Simulation summary

Compound	Symmetry	Case	Theory	Remark	Result	experimental value
strontium aluminum ruthenium oxide (SrAlRuO$_6$)	P312	evaluated at temperature T = 300 K	r2SCAN meta-GGA	-	lattice thermal conductivity 3.2 W/(m K); isotopically pure lattice thermal conductivity 3.2 W/(m K); lattice thermal conductivity in 100 nm grains 2.6 W/(m K); lattice thermal diffusivity 1.4 mm²/s; isochoric heat capacity 2.37 MJ/(m³ K); heat capacity weighted anharmonic linewidth percent of frequency 3.1	-
cadmium zinc selenide (Cd$_3$Zn$_4$Se$_7$)	R3m	(0001) in-plane biaxial strain of +1%	Stillinger-Weber (force field)	-	energy relative to the unstrained cell 2.025 meV/atom; mean in-plane stress, positive in tension 1.298 GPa	-
TaI$_2$Cl$_2$	Immm	-	HSE06 with spin-orbit coupling	-	theoretical band gap 1.93 eV	-
FeB-type YPt	-	-	optB86b-vdW	-	formation energy -1.29 eV/atom	formation enthalpy -208 kJ/mol, or -1.078 eV/atom (powder, direct synthesis calorimetry at 1473 K)
MoCo$_3$Ni$_3$ intermetallic	P2$_1$/m	-	r2SCAN meta-GGA	the magnetic order is undecided	largest atomic moment 2.01 μB; magnetisation 0.78 T; size of the spin polarisation at Fermi level 26 %; lead of parallel spins over the best other order 0.0 meV per magnetic atom	-
Be on α-Ga2O3(0001)	-	-	r²SCAN with HSE06 band edges	this method failed its lab check	electron barrier -0.19 eV; hole barrier 4.81 eV	-
SmCo2B2	I4/mmm, No. 139	-	r2SCAN meta-GGA	-	permittivity at 633 nm (ε1) 1.9; permittivity at 633 nm (ε2) 17	-
GeAsTe$_3$	P$\bar{3}$1m	pair of As_Te and Te_As antisite defects, charge: 0	r²SCAN+rVV10	-	energy to exchange two nearby atoms 0.53 eV	-
amorphous Ge5Te55Se40	-	-	r²SCAN+rVV10	a learned potential made the glass	harmonic heat capacity (100 K) 0.189 J/(g K); harmonic heat capacity (150 K) 0.211 J/(g K); harmonic heat capacity (200 K) 0.221 J/(g K); harmonic heat capacity (250 K) 0.227 J/(g K); harmonic heat capacity (300 K) 0.230 J/(g K); harmonic heat capacity (400 K) 0.233 J/(g K)	-
Ca$_3$Pt$_2$In$_3$ intermetallic	P$\bar{6}$2m	-	r2SCAN meta-GGA	-	field gradient Vzz (Ca) 2.53 ×10²¹ V/m²; field gradient's asymmetry (Ca) 0.36; quadrupole coupling size (Ca) 2.50 MHz; highest NQR line (Ca) 0.528 MHz; field gradient Vzz (In) -9.65 ×10²¹ V/m²; field gradient's asymmetry (In) 0.93	-
Sr$_2$Zn$_4$Ge$_3$Bi	P$\bar{4}$m2	-	r2SCAN meta-GGA	-	volume 22.1 Å³/atom	-
Eu$_2$PI	R$\bar{3}$m	-	r²SCAN+rVV10	-	mean Bader charge (Eu) 1.37 e; mean Bader charge (P) -1.91 e; mean Bader charge (I) -0.84 e	-
lanthanum gold oxide (LaAuO$_2$)	R$\bar{3}$m	-	r2SCAN meta-GGA	-	mean Bader charge (La) 2.16 e; mean Bader charge (Au) 0.30 e; mean Bader charge (O) -1.23 e	-
cubic PrCd(110) on a tetragonal Bi$_2$O$_2$Se(103) substrate	-	-	r²SCAN+rVV10	-	shortest distance across 2.30 Å	-
Heusler Co$_2$VGa	-	-	r2SCAN meta-GGA	-	net magnetic moment 0.50 μB/atom	saturation moment per atom 0.487 μB (at 4.2 or 5 K)
RuCuAl intermetallic	Imma	uniaxially strained by +1% along [001], zero transverse strain	r2SCAN meta-GGA	-	mean distance to the nearest neighbour 2.493 Å; shortest distance from Ru to its first shell of neighbours 2.761 Å; longest distance from Ru to its first shell of neighbours 3.004 Å	-